## rock-salt zirconium(IV) carbide, shear strain of +2.25% between the [110] and [001] directions
DFT-PBEsol results
room-temperature resistivity: 16.2 μΩ·cm
measured: unstrained ZrC (Fm-3m): resistivity 70 μΩ cm (298 K)

## luzonite-type In0.25Ga0.75P [P-43m, cubic]
GFN1-xTB (tight binding) results
alloy formation enthalpy from the F-43m parent compounds InP and GaP: -98.56 meV per atom

## GaB2N2P [P3m1]
r²SCAN+SOC results
directionally averaged hole effective mass (harmonic mean): 0.378 m₀

## orthorhombic AuIn2Sr [Cmcm, orthorhombic]
DFT-r2SCAN results
room-temperature resistivity: 23.0 μΩ·cm

## hexagonal tungstia (WO3) [P6mm, hexagonal]
r²SCAN+D4 results
net spin moment: 0.00 μB per atom

## pyrite ferrous disulfide [Pa-3, cubic]
DFT-PBEsol results
cell volume per atom: 12.7 Å3/atom
measured: volume 13.24 Å³/atom (diffraction)

## layered alpha-lithium aluminium oxide
DFT-PBEsol results
directionally averaged hole effective mass (harmonic mean): 1.765 m₀
Hill-averaged shear modulus GH: 107.2 GPa
Young's modulus (Voigt–Reuss–Hill average): 259.0 GPa
elastic stiffness coefficient c11: 412.0 GPa
elastic stiffness coefficient c12: 88.50 GPa

## tetragonal Lu3Pt2SnY2 [I-42m, tetragonal]
DFT-r2SCAN results
D_calc: 10.16 g/cc
decomposition energy (negative if stable): 52 meV per atom
atomisation energy per atom: 5.48 eV/atom
N(EF): 0.84 per eV per atom

## WGe2Ru [Fm-3m]
DFT-r2SCAN results
DOS within ~0.2 eV of EF: 1.092 states/eV per atom
Fermi-surface average of vF: 3.645 10⁵ m/s

## rhombohedral ordered Rb0.5Na0.5MgF3 [R3, rhombohedral]
DFT-r2SCAN results
εs: 10.6

## monoclinic Br6PdSe2 [C2/m, monoclinic]
HSEsol results
net spin moment: 0.00 μB per atom

## cubic ordered ZnTe0.75Se0.25 [P-43m, cubic]
PBE+D3(BJ) results
bulk modulus B0: 52 GPa

## tetragonal calcium dicarbide, under 15 GPa pressure
r²SCAN+D3(BJ) results
cell volume per atom: 13.2 Å3/atom
measured: CaC2 (P-1) at ambient pressure: volume 16.32 Å³/atom (diffraction)

## tetragonal Li2Na2S8Sn3 [P-4, tetragonal]
DFT-r2SCAN results
formation energy per atom: -0.89 eV/atom

## monoclinic RaS8Zr4 [P2/m, monoclinic]
DFT-r2SCAN results
degree of current spin polarization (negative when minority-spin dominated): 0.0 %
minimum plasma frequency over all directions: 0.59 eV
maximum plasma frequency over all directions: 3.29 eV
ρλ: 32.8 10⁻¹⁶ Ω m²
resistivity times electron mean free path along the axis where the product is smallest: 19.9 10⁻¹⁶ Ω m²
resistivity–mean free path product along the least favorable axis: 508.7 10⁻¹⁶ Ω m²

## tetragonal BeF4H2 [I-42d, tetragonal]
DFT-PBE results
D_calc: 1.38 g/cc
decomposition energy (negative if stable): -14 meV per atom
atomisation energy per atom: 4.12 eV/atom